First-principles data

Crystal & Space group & System & Method & Remark & Result & lab value \\
\hline
hexagonal Sm2Mn12P7 & P-6, no. 174 & - & r²SCAN & - & shear elastic modulus 74.9 GPa; modulus of elasticity in tension 175 GPa; Poisson ratio 0.17; ρ 6.44 g/cm^3; modulus of hydrostatic compression 88.7 GPa; universal anisotropy 0.05 & - \\
a-Si$_{31}$C$_{35}$H$_{34}$ (density 1.958 g/cm³) & - & - & r²SCAN+rVV10 & a learned potential made the glass; this method failed its lab check; its conductivities tend to be low & vibrational thermal conductivity at 600 K in the Allen–Feldman model 0.892 W/(m K) & - \\
Ba4Ga2O7 & P21/c & K on Ba's site, site 4e at 0.25 0.55 0.79 & DD-RSH-CAM & further charges may be stable & (1−/0) thermodynamic transition level above the valence band edge 2.04 eV; (1−/0) thermodynamic transition level below the conduction band edge 4.53 eV & - \\
La3Pd2Zn9 & Immm & - & r²SCAN & - & ρ × λ (worst axis) 33.0 ×10⁻¹⁶ Ω m² & - \\
tetragonal OsAl2 & I4/mmm, no. 139 & at 300 kelvin & r²SCAN & - & lattice thermal conductivity 23 W/(m K); phonon thermal conductivity of the isotopically pure crystal 24 W/(m K); polycrystalline lattice thermal conductivity (100 nm grain size) 13 W/(m K); lattice thermal diffusivity (D_lat) 9.0 mm²/s; isochoric heat capacity per unit volume 2.57 MJ/(m³ K); heat-capacity-weighted anharmonic phonon linewidth as a percentage of frequency 0.79 & - \\
beta-barium dihydroxide & - & - & r²SCAN & - & E_f -1.9 eV/atom & formation enthalpy = -946.5 kJ/mol \\
tetragonal CaGaN & P4/mmm, no. 123 & - & PBEsol & - & electronic density of states near the Fermi level (within about 0.2 eV) 0.302 states/eV per atom; average Fermi velocity 6.836 10⁵ m/s; orientationally averaged unscreened plasma frequency 5.004 eV; in-plane Drude plasma frequency 4.529 eV; ħω_p,c 5.840 eV; ⟨ρλ⟩ (orientational average) 14.83 10⁻¹⁶ Ω m² & - \\
rhombohedral Rb2InBiBr6 & R3, no. 146 & - & LDA & doubtful: it includes the strain energy of another functional's geometry & E_f -1.4 eV/atom & - \\
orthorhombic TaRhTe4 & Pmn21, no. 31 & - & r²SCAN+rVV10 & - & Rh-4d N(EF) per eV per Rh atom 0.031; Ta-5d N(EF) per eV per Ta atom 0.35; Te-5s N(EF) per eV per Te atom 0.003; Te-5p N(EF) per eV per Te atom 0.091 & - \\
rhombohedral SrCaRhGa & R3m, no. 160 & - & r²SCAN+rVV10 & - & η of the EFG at Rh 0.00; principal EFG component Vzz at the Ga site 10.8 ×10²¹ V/m²; η of the EFG at Ga 0.00; Ga quadrupolar coupling constant CQ (absolute value) 44.6 MHz; maximum gallium nuclear quadrupole resonance (NQR) frequency 22.3 MHz & - \\
OsSbSe & P21/c & Cl on Se's site & r²SCAN with HSE06 band edges & - & ZPL (h⁺ capture at q = 0) 1.05 eV; lattice relaxation energy for hole capture by the 0 charge state 0.21 eV; average vibrational quantum for hole capture by a center of charge 0 22 meV; lower bound to the Huang-Rhys S factor for hole capture at a centre in charge state 0 9.4; classical barrier height Eb for nonradiative h⁺ capture at q = 0 0.83 eV; luminescence peak if a centre of charge 0 captures a hole radiatively 0.84 eV & - \\
orthorhombic CsHO & Cmc21, no. 36 & +3% biaxial strain in (001), no Poisson relaxation & HSE06 & doubtful: the cell isn't fully relaxed; without LO-TO splitting & highest phonon wavenumber at q = 0 (without LO–TO splitting) 3781 cm-1 & - \\
cubic potassium trithioantimonate(III) & P213, no. 198 & - & r²SCAN & - & volume 31 Å³/atom & - \\
tetragonal Yb5Rh4Ge10 & P4/mbm, no. 127 & - & r²SCAN & - & Fermi-level density of states g(EF) in the presence of SOC 1.70 per eV per atom & - \\
monoclinic hafnium dioxide & - & S-for-O substitution next to a Zr-for-Hf substitution & PBE0 & S_O–Zr_Hf(+6) has rearranged away from the named sites; S_O–Zr_Hf(+6) may not be converged & (4+/6+) thermodynamic transition level above the valence band edge 1.31 eV & - \\
VCl3 & P-1 & - & r²SCAN+U+rVV10 & - & max. phonon frequency 393 cm-1; highest zone-center longitudinal optical phonon frequency 393 cm-1; centroid of the phonon DOS 207 cm-1; equivalent Debye temperature for the first phonon frequency moment 396 K; maximum phonon gap 15 cm-1; vibrational energy at 0 K 38.4 meV atom⁻¹ & - \\